Q: What does r2SCAN give for tetragonal TiPt8 (space group I4/mmm) (uniaxial strain ∥ [110]: -3%)?
A: The a-axis lattice constant is 8.281 Å, the lattice constant c is 3.969 Å, the ρ_calc is 19.64 g/cm³, the avg. NN distance rNN is 2.707 Å, the minimum first-shell distance around Pt is 2.689 Å and the longest center-to-vertex distance in the Pt coordination polyhedron is 2.879 Å.
In experiments on unstrained TiPt8 (I4/mmm), a = 8.312, c = 3.897 Å (diffraction).

Q: What does BLYP give for α-sodium aluminum hexafluoride?
A: The a-axis lattice constant is 5.502 Å, the b-axis lattice constant is 5.703 Å, the lattice constant c is 9.652 Å and the angle between the a and c axes is 124.56 deg.
Measurements on it find a = 5.392, b = 5.601, c = 7.756 Å (monoclinic alpha phase, powder, 5 K, P21/n setting, neutron diffraction, on the paper's own axes).

Task: estimate the PBEsol result for orthorhombic YMnB4 (space group Pbam).
Answer: a-axis lattice constant 5.877 Å, b-axis lattice constant 11.36 Å and lattice constant c 3.356 Å

Q: What does PBEsol give for trigonal ScInAl2N4 (space group P3m1) (uniaxial strain ∥ [0001]: -3%)?
A: The a-axis lattice constant is 3.339 Å, the lattice constant c is 10.33 Å, the ρ_calc is 4.490 g/cm³, the avg. NN distance rNN is 1.940 Å, the minimum first-shell distance around In is 2.075 Å and the longest center-to-vertex distance in the In coordination polyhedron is 2.184 Å.

Q: What does r2SCAN give for orthorhombic ZrNb2Pt (space group Ama2) (at 3 GPa)?
A: The a-axis lattice constant is 5.219 Å, the b-axis lattice constant is 7.413 Å, the lattice constant c is 7.385 Å, the ρ_calc is 10.97 g/cm³, the avg. NN distance rNN is 2.678 Å and the minimum first-shell distance around Zr is 2.595 Å.

Q: What does r2SCAN give for substitutional phosphorus on the tellurium site in tetragonal Sr2OTe (space group P4/nmm) (on 1 of 8 sublattice sites)?
A: The a-axis lattice constant is 4.773 Å, the lattice constant c is 9.466 Å, the average of the 14 shortest interatomic distances from the doping site is 3.658 Å and the relative change in volume per atom is -1.053 %.

Task: estimate the r2SCAN result for Pt2Ni3TiAl6 (space group Amm2) (+1.5% uniaxial strain along [100]).
Answer: a-axis lattice constant 2.888 Å, b-axis lattice constant 6.529 Å, lattice constant c 17.14 Å, ρ_calc 7.972 g/cm³, avg. NN distance rNN 2.528 Å and minimum first-shell distance around Pt 2.588 Å

Task: estimate the HSE06 result for tetragonal Pb4CdS4Te (space group I4/m).
Answer: a-axis lattice constant 9.524 Å, lattice constant c 5.982 Å, ρ_calc 7.327 g/cm³, avg. NN distance rNN 2.798 Å, minimum first-shell distance around Pb 2.772 Å and longest center-to-vertex distance in the Pb coordination polyhedron 3.343 Å

Task: estimate the r2SCAN result for tetragonal Al3PAs2 (space group I-4m2) (-1% equibiaxial strain in (001)).
Answer: a-axis lattice constant 3.927 Å, lattice constant c 16.97 Å, ρ_calc 3.322 g/cm³, avg. NN distance rNN 2.411 Å, minimum first-shell distance around As 2.438 Å and longest center-to-vertex distance in the As coordination polyhedron 2.438 Å

Task: estimate the PBEsol result for stannite Cu2CdSiTe4.
Answer: a-axis lattice constant 6.097 Å, lattice constant c 11.78 Å, ρ_calc 5.901 g/cm³ and avg. NN distance rNN 2.581 Å
Experiment gives it a = 6.101 Å (tetragonal) and a density of 5.86 g/cm³ (stannite, 300 K, X-ray).

Task: estimate the rVV10 result for orthorhombic K3Cu3Th2S7 (space group Cmcm).
Answer: a-axis lattice constant 4.085 Å, b-axis lattice constant 14.034 Å and lattice constant c 24.877 Å

Task: estimate the r2SCAN result for rhombohedral ordered AlAs0.5Sb0.5 (space group R3m) (uniaxial strain ∥ [11-20]: +1%).
Answer: a-axis lattice constant 4.193 Å, lattice constant c 20.56 Å, ρ_calc 3.963 g/cm³, avg. NN distance rNN 2.519 Å, minimum first-shell distance around As 2.465 Å and longest center-to-vertex distance in the As coordination polyhedron 2.542 Å

Q: What does r2SCAN give for TiNbAlC (space group P-3m1)?
A: The a-axis lattice constant is 3.079 Å and the lattice constant c is 13.86 Å.

Q: What does r2SCAN give for trigonal Ti4CSb2P (space group P-3m1)?
A: The a-axis lattice constant is 3.412 Å and the lattice constant c is 13.03 Å.

Task: estimate the r2SCAN result for orthorhombic BaRu2Ge2 (space group Fddd) (+1.5% equibiaxial strain in (010)).
Answer: a-axis lattice constant 6.575 Å, b-axis lattice constant 10.45 Å, lattice constant c 12.81 Å, ρ_calc 7.316 g/cm³, avg. NN distance rNN 2.615 Å and minimum first-shell distance around Ba 3.389 Å

Q: What does r2SCAN give for cubic AgCuSn (space group F-43m)?
A: The a-axis lattice constant is 6.124 Å, the ρ_calc is 8.390 g/cm³, the avg. NN distance rNN is 2.652 Å and the shortest interatomic distance d_min is 2.652 Å.

Task: estimate the r2SCAN result for orthorhombic PdNi3B2 (space group Fmm2) (uniaxial strain ∥ [100]: +1%).
Answer: a-axis lattice constant 4.435 Å, b-axis lattice constant 7.198 Å, lattice constant c 7.096 Å, ρ_calc 8.918 g/cm³, avg. NN distance rNN 2.143 Å and minimum first-shell distance around Ni 2.121 Å

Q: What does BLYP give for dolomite CaMg(CO3)2 (space group R-3)?
A: The a-axis lattice constant is 4.883 Å and the lattice constant c is 16.381 Å.
Experiment gives it a = 4.807, c = 16.003 Å (dolomite, single crystal).

Task: estimate the HSE06+D3 result for La2PbI2 (space group R-3m) (-1% biaxial strain in the (001) plane).
Answer: a-axis lattice constant 4.607 Å, lattice constant c 32.99 Å, ρ_calc 6.070 g/cm³, avg. NN distance rNN 3.252 Å, minimum first-shell distance around La 3.216 Å and longest center-to-vertex distance in the La coordination polyhedron 3.307 Å

Q: What does r2SCAN give for substitutional copper on the platinum site in tetragonal Ir3Pt (space group I4/mmm) (on 1 of 8 sublattice sites)?
A: The a-axis lattice constant is 3.854 Å, the lattice constant c is 7.735 Å, the average of the 12 shortest interatomic distances from the doping site is 2.713 Å and the relative change in volume per atom is -0.645 %.

Task: estimate the r2SCAN result for tetragonal CaMg4Au2 (space group P42/mnm).
Answer: a-axis lattice constant 8.295 Å and lattice constant c 4.461 Å

Task: estimate the MS2 result for GaNb4S8 (space group F-43m).
Answer: a-axis lattice constant 10.009 Å
In the lab, GaNb4S8 (F-43m) shows a = 10.02 Å (X-ray diffraction).

Task: estimate the r2SCAN result for AgC2N3 (space group Pnma) (at 6 GPa).
Answer: a-axis lattice constant 15.96 Å, b-axis lattice constant 3.168 Å, lattice constant c 5.671 Å, ρ_calc 4.027 g/cm³, avg. NN distance rNN 1.343 Å and minimum first-shell distance around C 1.169 Å
Experiment gives AgC2N3 (Pnma) a = 16.133, b = 3.612, c = 5.983 Å (diffraction, on the paper's own axes).

Q: What does PBEsol give for substitutional zirconium on the chromium site in A15 Cr3Rh (space group Pm-3n) (on 1 of 24 sublattice sites) (remark: doubtful)?
A: The a-axis lattice constant is 4.612 Å, the average of the 14 shortest interatomic distances from the doping site is 2.757 Å and the relative change in volume per atom is 2.612 %.

Q: What does LDA give for MgNb2O6 (space group Pbcn)?
A: The a-axis lattice constant is 14.078 Å, the b-axis lattice constant is 5.632 Å and the lattice constant c is 4.973 Å.
Measurements on it find a = 14.188, b = 5.7, c = 5.033 Å (diffraction, on the paper's own axes).

Task: estimate the r2SCAN result for CuPdP (space group F-43m).
Answer: a-axis lattice constant 5.583 Å, ρ_calc 7.670 g/cm³ and avg. NN distance rNN 2.417 Å

Q: What does r2SCAN give for substitutional phosphorus on the sulfur site (site 1 of 3) in orthorhombic Ba2CdS3 (space group Pnma) (on 1 of 24 sublattice sites)?
A: The a-axis lattice constant is 8.995 Å, the b-axis lattice constant is 4.370 Å, the lattice constant c is 17.39 Å, the average of the 2 shortest interatomic distances from the doping site is 2.560 Å and the relative change in volume per atom is 0.214 %.

Task: estimate the HSE06 result for tetragonal strontium metatantalate (SrTa2O6) (space group P4/mmm) (+1% equibiaxial strain in (001)).
Answer: a-axis lattice constant 3.968 Å, lattice constant c 7.917 Å, ρ_calc 7.266 g/cm³, avg. NN distance rNN 2.051 Å, minimum first-shell distance around Ta 1.905 Å and longest center-to-vertex distance in the Ta coordination polyhedron 2.053 Å

Q: What does r2SCAN give for trigonal YSc2N3 (space group P-3m1)?
A: The a-axis lattice constant is 3.284 Å and the lattice constant c is 8.042 Å.

Q: What does r2SCAN give for zinc-blende aluminum monophosphide (space group F-43m) (-2.4% equibiaxial strain in (111))?
A: The a-axis lattice constant is 5.409 Å, the ρ_calc is 2.435 g/cm³, the avg. NN distance rNN is 2.335 Å, the minimum first-shell distance around P is 2.335 Å, the longest center-to-vertex distance in the P coordination polyhedron is 2.364 Å and the out-of-plane strain ε⊥ for the (111) orientation is 1.268 %.
Experiment gives unstrained AlP (F-43m) a density of 2.42 g/cm³. Experiment gives unstrained AlP (cubic, F-43m) a = 5.451 Å.

Task: estimate the HSE06+D3 result for beta-gallium monoselenide (uniaxial strain ∥ [11-20]: +2%).
Answer: a-axis lattice constant 3.766 Å, lattice constant c 16.32 Å, ρ_calc 4.870 g/cm³, avg. NN distance rNN 2.453 Å, minimum first-shell distance around Se 2.456 Å and longest center-to-vertex distance in the Se coordination polyhedron 2.471 Å
Experiment gives unstrained GaSe (hexagonal, P63/mmc) a density of 5.03 g/cm³. Experiment gives unstrained GaSe (β (GaS type), P63/mmc) a = 3.759 Å (β assignment uncertain).

Task: estimate the r2SCAN result for rhombohedral Co3Cu2Al2 (space group R3m).
Answer: a-axis lattice constant 2.618 Å, lattice constant c 43.17 Å, ρ_calc 6.957 g/cm³, avg. NN distance rNN 2.485 Å and shortest interatomic distance d_min 2.425 Å